DFT results

The point defect Au(Pd) (site 1 of 2) in palladium trifluoride (PdF₃) (#150) (site fraction 1/9) was studied in DFT (PBEsol), where its electronic DOS in a window of about ±0.4 eV centered on the Fermi energy equals 0.390 states/eV per atom. Within DFT (r2SCAN), Sb substituting for Se (next to 2 Cd and 2 Hg) in MgCd2HgSe4 (Pmm2) (1 in 16) is found to have a computed largest energy gap near the Fermi level of 0.715 eV and a computed energy separation between the highest filled and lowest empty states of 0.000 eV. Within DFT (r2SCAN), the (11-20) surface of Sc4InGaN2 (P-6m2) (6.4 Å film) is found to have an E_vac − E_F of 2.99 eV. Within DFT (r2SCAN), Cr1 Ga1 Ir2 (#139) is found to have a plasma frequency of 2.55 eV, an rms Fermi velocity ⟨v_F²⟩^(1/2) of 3.45 ×10⁵ m/s, an electrical resistivity times electron MFP of 29.8 ×10⁻¹⁶ Ω m², a minimum unscreened plasma frequency of 1.64 eV, a maximum Drude plasma frequency of 3.77 eV and a resistivity scaling figure of merit ρλ for the best axis of 14.6 ×10⁻¹⁶ Ω m². Sr3In2Sn4 (C2/m) was studied in DFT (r2SCAN), where its V_zz at the In nucleus equals 5.97 ×10²¹ V/m², its asymmetry parameter of the electric field gradient at In equals 0.31, its absolute value of eQV_zz/h at the indium nucleus equals 111 MHz and its highest NQR transition frequency for In equals 18.4 MHz. Within r²SCAN+U and HSE06, Bi1 Cr2 O8 Sb1 (#65) is found to have a static dielectric constant of 11.9. magnesium selenide (MgSe) (#205) was studied in r²SCAN+rVV10, where its B_0 equals 51 GPa. Measurements on MgSe (Fm-3m) find a bulk modulus of 62.8 GPa (powder, energy-dispersive X-ray diffraction under pressure). (ClOF3)(ClF3) (P212121) was studied in diffusion Monte Carlo on cohesion (with LDA's fixed nodes), where its E_coh (DMC) equals 1.52 eV per atom. Within DFT (PBEsol), Ge4 Mn1 S5 (#79) (opposite spins on successive (001) layers) is found to have a density of 4.512 g cm⁻³ and an average nearest-neighbour interatomic distance of 2.537 Å. Br6 Cd1 Hg2 (#12) was studied in r²SCAN+rVV10, where its n(Hg 5d) per atom summed over filled states equals 9.9, its Hg 5d-band center vs. VBM (occupied states) equals -5.71 eV, its n(Cd 4d) per atom summed over filled states equals 10, its Cd 4d-band center vs. VBM (occupied states) equals -7.31 eV, its n(Br 4p) per atom summed over filled states equals 5.5 and its Br 4p-band center vs. VBM (occupied states) equals -1.59 eV. Within DFT (r2SCAN), In1 Rh2 Sn2 (#59) is found to have an imaginary part of the interband dielectric function at 3 eV of 11 and an imaginary part of the interband dielectric function at 5 eV of 12. Within DFT (r2SCAN), BaPt2Al3 (C2/m) is found to have a plasma frequency of 3.56 eV, an rms Fermi velocity ⟨v_F²⟩^(1/2) of 5.27 ×10⁵ m/s, an electrical resistivity times electron MFP of 22.0 ×10⁻¹⁶ Ω m², a minimum unscreened plasma frequency of 2.23 eV, a maximum Drude plasma frequency of 4.87 eV and a resistivity scaling figure of merit ρλ for the best axis of 12.3 ×10⁻¹⁶ Ω m². La2 Pd1 Pt1 Sb2 (#156) was studied in r²SCAN+rVV10, where its ΔH_f equals -1.29 eV per atom. Within DFT (r2SCAN), Au1 C2 La2 (#15) is found to have a plasma frequency of 2.29 eV, an rms Fermi velocity ⟨v_F²⟩^(1/2) of 2.91 ×10⁵ m/s, an electrical resistivity times electron MFP of 29.6 ×10⁻¹⁶ Ω m², a minimum unscreened plasma frequency of 1.69 eV, a maximum Drude plasma frequency of 2.71 eV and a resistivity scaling figure of merit ρλ for the best axis of 21.4 ×10⁻¹⁶ Ω m². Hf1 K2 Pt3 S4 Te2 (#12) was studied in r²SCAN+rVV10, where its ΔH_f equals -0.93 eV per atom. The (311) surface of YPtSb (F-43m) (ending in half a plane of Y over Pt, from the bulk band edges) was studied in DFT (r2SCAN), where its surface IP equals 3.47 eV. the tetragonal MnIr(112)/rhombohedral SrCN₂(011̄2) interface was studied in r²SCAN+rVV10 (remark: this method failed a lab check: work of separation), where its ideal work of separation equals 1.43 J/m². Within DFT (r2SCAN), Si3 Sr3 Zn2 (#63) is found to have a n(Zn 3d) per atom summed over filled states of 10, a Zn 3d-band center vs. E_F (occupied states) of -7.88 eV, a n(Si 3p) per atom summed over filled states of 3.9 and a Si 3p-band center vs. E_F (occupied states) of -2.43 eV. Al1 As4 Ga1 Sr3 (#8) was studied in DFT (PBEsol), where its computed VBM–CBM gap equals 0.00 eV. Within hybrid DFT (HSE06), As1 Br2 La3 S5 (#9) is found to have a computed VBM–CBM gap of 3.10 eV. As measured, it has a band gap of 2.83 eV (monoclinic, Pr3AsS5Cl2 type, powder, 300 K, UV-Vis diffuse reflectance). Within DFT (r2SCAN), Mg1 Sb2 Sc6 (#189) is found to have an average interband ε₂ between 800 and 2500 nm of 26. Cu4 Fe2 O15 Sr4 Y2 (#69) was studied in r²SCAN+U, where its V_zz at the Cu nucleus equals -10.1 ×10²¹ V/m², its asymmetry parameter of the electric field gradient at Cu equals 0.01, its absolute value of eQV_zz/h at the copper nucleus equals 53.9 MHz, its highest NQR transition frequency for Cu equals 26.9 MHz, its V_zz at the Fe nucleus equals -6.51 ×10²¹ V/m² and its asymmetry parameter of the electric field gradient at Fe equals 0.49. Within r²SCAN+rVV10, the olivine-type Ca₂GeO₄(101)/orthorhombic SrZnO₂(101) interface is found to have an ideal work of separation of 1.61 J/m², a shortest interfacial contact distance of 2.02 Å and an interface dipole Δ of -1.05 eV. The neutral point defect V(Nb) (site 3 of 5) in Nb14 Rh1 Ta1 (#123) (32-atom simulation cell, with respect to the elemental phases) was studied in r²SCAN+rVV10, where its E_f equals 3.24 eV. Within hybrid DFT (HSE06), the point defect Geᵢ in Ge1 Mg1 Te2 (#166) (remark: further charges may be stable) is found to have a (2+/+) level relative to the valence band maximum of 0.63 eV, a (2+/+) level's depth below the conduction band minimum of 0.00 eV, a (+/0) level relative to the valence band maximum of 0.63 eV and a donor ionization energy (+/0) of 0.00 eV. β-rubidium oxalate was studied in hybrid DFT (HSE06), where its computed min. direct gap equals 4.69 eV and its computed band gap with SOC equals 4.69 eV. C1 Rh1 V2 (#194) was studied in MACE-MPA-0 (machine-learned potential), where its min. optical phonon freq. at Γ (imag. as negative) equals 63.98 1/cm. Within LDA+U, Ge1 O4 Sn1 (#8) is found to have an electron effective mass m* of 0.22 mₑ. zinc silicate-V (#74) was studied in DFT (r2SCAN), where its effective mass of electrons along the crystallographic b axis equals 0.33 mₑ, its a-axis electron effective mass equals 0.33 mₑ and its electron mass parallel to the c-axis equals 0.35 mₑ. Ca2 N4 Sc1 Ta1 (#10) was studied in r²SCAN + SOC, where its valence-band spin splitting Δ_v equals 0.00 meV, its spin-splitting coefficient α_VB equals 0.00 eV Å, its CB spin splitting equals 0.00 meV and its linear spin-splitting coefficient of the conduction band equals 0.00 eV Å. Within DFT (r2SCAN), Fe3ZnC (R-3m) is found to have an axial strain ε_a (%) at a volume strain of 1% of 0.29 and a percent expansion of the c axis for 1% volume expansion of 0.42. Within HSE06 + SOC, electrons in CdZn7Se8 (F-43m) is found to have a Seebeck coefficient α for a doping density of 1e+18/cm³ at 900 K of -383 μV K⁻¹, a Seebeck coefficient α for a doping density of 1e+19/cm³ at 900 K of -196 μV K⁻¹ and a Seebeck coefficient α for a doping density of 1e+20/cm³ at 900 K of -66 μV K⁻¹.